Calculated properties

Crystal	Space group	Theory	Volume [Å³ per atom]	lab value
AgRbTe	Pmma	r2SCAN	37.7	-
PdNiLaAs2	F222	r2SCAN	18.5	-
RbIF6	R-3	r2SCAN	16.9	-
Ca2Sr2As2O	I4/mmm	r²SCAN+rVV10	24.3	-
Al2Ni3Ti	P-3m1	r2SCAN	12.3	-
chalcopyrite SnZnP2	I-42d	HSEsol	22.2	-
CTe2	Pbcn	HSE06+D3	38.7	-
B2 OsTi	Pm-3m	r2SCAN	14.6	volume = 14.47 Å³/atom (diffraction)